Computed values

We ran r2SCAN+rVV10 shifted to the HSE06 gap on ZnSb2 (space group P43212) and found that its index of refraction at 589 nm for light polarized perpendicular to the c-axis is 4.60 and its refractive index at 589 nm for light polarized along c is 4.43. We ran r2SCAN on Ti2NbPd (space group P4/mmm) and found that its Ti 3d contribution to N(EF) in states per eV per Ti atom is 0.94, its Nb 4d contribution to N(EF) in states per eV per Nb atom is 1.19 and its Pd 4d contribution to N(EF) in states per eV per Pd atom is 0.20. We ran r2SCAN on CsTlSO4 (space group Cmcm) and found that its electron m* (∥ c) is 0.34 m_e, its electron effective mass me* along the a direction is 0.79 m_e and its electron effective mass me* along the b direction is 1.1 m_e. When the (010) surface plane of Rb4Mg3H10 (space group Cmce) (terminated by RbH over Mg) is calculated with r2SCAN, the specific surface energy is 0.23 J/m2. We ran r2SCAN on La3CoSi3 (space group C2/m) and found that its bulk modulus B0 is 63 GPa. We ran r2SCAN+rVV10 on Ba3Au2Zn2Sb4 (space group P-3m1) and found that its formation energy per atom is -0.85 eV/atom. When TiPdNi4 (space group F-43m) (+2.4% uniaxial strain along [001], other dimensions held) is calculated with WC, the density of states within about 0.2 eV of the Fermi energy is 1.109 states/eV per atom. We ran r2SCAN + SOC on 2H-LiNbS2 (space group P63/mmc) (remark: The undoped crystal's own electrons and holes change the coefficient by 10 μV/K or more up to 10¹⁸ per cm³ at 900 K, and the second set's often at heavier doping and lower temperature too. Those values hang on the gap, and on giving electrons and holes the same relaxation time. r2SCAN usually makes a gap too narrow. HSE06 gives these bands a gap of 1.14 eV) and found that its relaxation-time-normalized electrical conductivity of the undoped crystal parallel to the a axis at 600 K is 0.0026 ×10¹⁸ per Ω m s, its relaxation-time-normalized electrical conductivity of the undoped crystal parallel to the a axis at 900 K is 0.067 ×10¹⁸ per Ω m s, its undoped electrical conductivity over relaxation time along the c axis at 600 K is 0.0030 ×10¹⁸ per Ω m s and its undoped electrical conductivity over relaxation time along the c axis at 900 K is 0.075 ×10¹⁸ per Ω m s. When LuSi2NbO8 (space group I-4m2) is calculated with LDA, the conduction-band effective mass is 1.97 m_e. When the (11-20) surface plane of CaNiO3 (space group R-3c) (10.6 Å thin film) is calculated with r2SCAN+rVV10, the conduction band minimum below the vacuum level is 6.48 eV. When OsSe2Cl12 (space group Fdd2) is calculated with r2SCAN+rVV10, the Os spin moment magnitude (with SOC) is 1.05 μ_B. When MgNiSb (space group Pnma) is calculated with r2SCAN, the DOS(EF) (with SOC) is 0.47 per eV per atom. We ran r2SCAN on Ho3GeSi4 (space group P-62c) and found that its ρ is 7.13 g/cc, its formation energy ΔEcp relative to the most competing phases is 16 meV atom⁻¹ and its D(EF) is 0.24 per eV per atom. When the (011) surface plane of Sn(SCN)F (space group Pnma) (terminated by Sn over NF, from the bulk band edges) is calculated with HSE06, the conduction band minimum below the vacuum level is 2.24 eV. When La6Rh3Te (space group P21/m) is calculated with r2SCAN, the La 5d electron count per atom (filled states) is 2.1, the DOS-weighted average of E − EF over occupied La 5d states is -2.04 eV, the La 4f electron count per atom (filled states) is 0.2, the DOS-weighted average of E − EF over occupied La 4f states is -2.25 eV, the Rh 4d electron count per atom (filled states) is 8.3 and the DOS-weighted average of E − EF over occupied Rh 4d states is -2.76 eV. We ran r2SCAN+rVV10 shifted to the HSE06 gap on K3SbCl7 (space group Cm) and found that its n(0) is 1.90, its clamped-ion dielectric permittivity ε(∞) is 3.62, its refractive index at a wavelength of 589 nm is 1.50, its zero-frequency electronic birefringence Δn(0) is 0.169, its refractive-index anisotropy at 589 nm is 0.883 and its photon energy at which the direct absorption coefficient reaches 1 μm⁻¹ is 0.97 eV. When CmTiO3Cl (space group C2/m) is calculated with r2SCAN, the hole mass 4° off the a-axis is 6.7 m_e, the hole effective mass along the b axis is 9.7 m_e and the hole effective mass at 4° from the normal to the ab plane is 19 m_e. When BaAuGa (space group P213) is calculated with r2SCAN, the volume-specific absorption cross-section σ_abs/V of a small sphere in H₂O (400–700 nm) is 20 μm²/μm³ and the volume-specific absorption cross-section σ_abs/V of a small sphere in H₂O (700–1350 nm) is 5.2 μm²/μm³. When Ba2LuO3Br (space group P4/nmm) is calculated with HSE06, the theoretical VBM–CBM gap is 4.88 eV. When Y2PtGa (space group P4/mmm) is calculated with r2SCAN, the free-carrier plasma frequency is 4.30 eV, the root mean square (RMS) electron velocity on the Fermi surface is 5.98 ×10⁵ m/s, the product of electrical resistivity ρ and carrier mean free path λ is 16.9 ×10⁻¹⁶ Ω m², the ωp,min is 3.52 eV, the ωp,max is 4.64 eV and the product of bulk resistivity and mean free path (ρ0λ) along the optimal axis is 14.6 ×10⁻¹⁶ Ω m². When Zr11VO24 (space group Pmm2) is calculated with r2SCAN+U, the me* (DOS) is 3.1 m_e, the effective conduction band density of states (300 K) is 1.3e+20 per cm³, the energy distance to the next-lowest conduction band with the same spin orientation is 0.97 eV, the opposite-spin CB edge relative to the overall CB minimum is 0.83 eV, the mh is 32 m_e and the hole density-of-states effective mass is 9.7 m_e. We ran r2SCAN+rVV10 on Co2MnGe (100) [Fm-3m] grown on LaCuOSe (102) [P4/nmm] and found that its shortest distance across the interface is 1.91 angstrom and its interface dipole is 0.954 eV. We ran r2SCAN on monoclinic CaGe2O5 (-1.2% (100) biaxial strain) and found that its cell volume per atom is 11.2 A^3/atom. As measured, unstrained CaGe2O5 (P1) has a volume of 11.28 Å³/atom (diffraction). We ran r2SCAN on CaRu2Ge2 (space group I4/mmm) and found that its C11 is 201 GPa, its C12 is 75.2 GPa, its C13 is 79.1 GPa, its C33 is 154 GPa, its C44 is 50.7 GPa and its C66 is 77.1 GPa.